Computed values

r2SCAN+U shifted to the HSE06 gap predicts that NiGeTaO6 (space group P42nm) has a theoretical blueshift of the absorption onset from the bandgap of 0.05 eV, a direct absorption onset at α = 10 μm⁻¹ of 1.89 eV, a direct-transition absorption coefficient α(589 nm) of 11 per μm and a theoretical maximum power conversion efficiency of a 0.5 μm thick solar cell from direct absorption of 27.3 %.
r2SCAN+rVV10 gives S₂Sc₂Te (space group Immm, No. 71) (at a temperature of 300 K) a lattice thermal conductivity (κl) along [100] of 7.8 W/(m K), a b-axis lattice thermal conductivity of 8.0 W/(m K) and a lattice thermal conductivity along the c axis of 5.6 W/(m K).
r2SCAN+rVV10 gives Al₂AmCl₈ (space group P2/c, No. 13) an Al 3p orbital occupancy per atom of 0.8, a centre of gravity of the occupied Al 3p states with respect to the top of the valence band of -6.42 eV, an Am 6d orbital occupancy per atom of 0.9, a centre of gravity of the occupied Am 6d states with respect to the top of the valence band of -5.72 eV, an Am 5f orbital occupancy per atom of 7.0 and a centre of gravity of the occupied Am 5f states with respect to the top of the valence band of -0.09 eV.
HSE06 gives Lu₆O₁₇Si₄ (space group P2/c, No. 13) a high-frequency dielectric constant ε∞ of 3.12, an optical refractive index of 1.77, an optical anisotropy Δn of 0.025, a sub-gap reflectivity R of 0.077 and an electronic polarizability αe of 33.9 Å³ per formula unit.
r2SCAN gives AlLa₆Mg₂₂ (space group Fm3̄m, No. 225) a mean La on-site force constant of 50 N/m, a mean Mg on-site force constant of 54 N/m and a mean Al on-site force constant of 44 N/m.
r2SCAN predicts that SrSeO4 (space group P21/c) has a ratio of bulk to shear moduli (K/G) of 1.99, a longitudinal wave velocity of 4.82 km/s, a transverse acoustic velocity of 2.64 km/s, an average speed of sound of 2.95 km/s, a Debye temperature θD of 359 K and a κ_min of 0.94 W/(m K).
r2SCAN+rVV10 gives C₁₈H₂₀Ag₂N₈ (space group P1̄, No. 2) a mean atomic volume of 9.7 Å^3/atom. When it is measured, the volume is 10.81 Å³/atom (273 K, diffraction).
GW (G0W0@r2SCAN) gives Mg₄SSe₃ (space group Pmn2₁, No. 31) a theoretical minimum direct band gap of 4.85 eV, a quasiparticle weight at the valence band maximum of 0.79, a quasi-particle pole strength at the conduction band bottom of 0.83, a theoretical energy gap including spin-orbit interaction of 4.76 eV and a theoretical direct gap Eg,dir with spin-orbit coupling included of 4.76 eV.
r2SCAN+rVV10 predicts that C8H8Br2CoN4 (space group I4122) has an electron DOS effective mass of 21 m0, an effective density of states in the conduction band at 300 K of 2.4e+21 cm^-3, a splitting between the lowest CB and the next like-spin CB of 0.51 eV, a hole DOS effective mass of 21 m0, a 300 K effective density of valence-band states NV of 2.5e+21 cm^-3 and an energy separation to the next valence band of the same spin of 0.09 eV.
r2SCAN predicts that Au₅Mg₄Sr (space group P4/mmm, No. 123) has an elastic stiffness constant C11 of 91.9 GPa, an elastic stiffness constant C12 of 69.5 GPa, an elastic stiffness constant C13 of 66.5 GPa, an elastic stiffness constant C33 of 125 GPa, an elastic stiffness constant C44 of 37.8 GPa and an elastic stiffness constant C66 of 48.1 GPa.
r2SCAN predicts that S₂SnTi (space group R3̄m, No. 166) has a ħω_p (intraband, unscreened) of 5.17 eV, a minimum Drude plasma frequency over polarization directions of 3.56 eV, a first (lowest) plasmon energy of 7.68 eV, a plasmonic quality factor −ε1/ε2 at 633 nm of 0.47 and a solar absorptance at zero transmittance of 43 %.
HSE06 gives GaRhO4 (space group P21/c) a largest magnitude of the magnetisation integrated over one Rh-centred atomic sphere of 0.82 Bohr magnetons and a largest magnitude of the magnetisation integrated over one O-centred atomic sphere of 0.20 Bohr magnetons.